| Formula | Space group | Method | Remark | Magnetic moment per atom [μB per atom] | experiment |
|---|---|---|---|---|---|
| sodium ytterbium sulfide (NaYbS2) | R-3m, #166 | rev-vdW-DF2 | in its own antiferromagnetic order | 0.00 | saturation moment per atom = 0.4 μB (in a saturating field, in the basal plane, high-field magnetization) |